Calculated properties

* Zr2Ni9Ge [P4/mmm, No. 123]: r2SCAN calculated Eg 0.00 eV
* BaSnN2 [P4/nmm, No. 129], lattice parameters set to BaTiN2 values: HSE06 calculated Eg 1.08 eV
* CuPd [P3m1, No. 156]: HSE06 calculated Eg 0.00 eV; vs experimental value: CuPd (Pm-3m): band gap = 0 eV (metallic, no gap)
* La2Cu4Ge3Si [P-4m2, No. 115]: HSE06 calculated Eg 0.00 eV
* V4BC2 [Cmcm, No. 63]: r2SCAN calculated Eg 0.00 eV
* GdCrO4, (110) film, about 10 Å thick, with S for the outermost O: HSE06 calculated Eg 0.00 eV
* CsBrF2 [Pnnm], at 2 GPa: HSE06 calculated Eg 5.23 eV
* Li3LaPu2S6 [C2/m, No. 12]: HSE06 calculated Eg 2.45 eV
* MgFeF4 [C2/c, No. 15]: HSE06 calculated Eg 4.01 eV
* CsKEu2I6 [Amm2]: r2SCAN+rVV10 calculated Eg 1.25 eV
* KMgAuSe2 [P2/c, No. 13]: GW (G₀W₀@r2SCAN) calculated Eg 3.56 eV
* Rb2Al2Sb2O7 [P-3m1, No. 164]: HSE06 calculated Eg 4.64 eV
* Y9Al3SO2 [P-3m1, No. 164], +0.75% uniaxial deformation along [0001]: HISS calculated Eg 0.00 eV
* KMnF4·H2O [C2/c, No. 15]: r2SCAN+U calculated Eg 2.00 eV
* Sr2ZnGe [P21/m, No. 11]: r2SCAN calculated Eg 0.05 eV
* Na2PbP2O7 [P-1]: HSE06 calculated Eg 5.62 eV
* Ge4Si3C [Pm, No. 6], (100) biaxial strain, ε = -3.6%: HSE12 calculated Eg 0.00 eV
* Ca6NiAs2 [P-62m, No. 189], (10-10) face, 6.8-Å-thick slab: PBEsol calculated Eg 0.00 eV
* Y3Sc(OH)12 [Pm, No. 6]: HSE06 calculated Eg 5.66 eV
* Pb5ZnSe6 [C2/m, No. 12]: HSE06 calculated Eg 1.25 eV
* Zr3SSeTe4 [P3m1, No. 156], (0001) biaxial strain, ε = +1%: PBEsol calculated Eg 0.00 eV
* YScF6 [Fm-3m, No. 225]: HSE06 calculated Eg 9.32 eV
* MgV2I6 [C2/m]: HISS calculated Eg 4.58 eV
* Fe2VSe4 [C2/m, No. 12]: r2SCAN calculated Eg 0.00 eV
* V3Mo5 [P4/mmm, No. 123], pressure: 16 GPa: LDA calculated Eg 0.00 eV
* Y3CoSi2 [Pnma, No. 62]: HSE06 calculated Eg 0.00 eV
* Ti2V3Ru [R-3m, No. 166]: r2SCAN calculated Eg 0.00 eV
* Cu2GaTe2S [Cc, No. 9]: r2SCAN calculated Eg 0.00 eV
* BaAcF5 [C2/c, No. 15]: r2SCAN calculated Eg 7.45 eV
* In0.244Al0.756As [F-43m], random alloy: HSE06 calculated Eg 2.07 eV
* antifluorite Na2Se [Fm-3m], on the r2SCAN+rVV10 structure: B3LYP calculated Eg 3.46 eV
* ZrMo2C [Cmmm], on the lattice of ZrTa2C: HSE06 calculated Eg 0.00 eV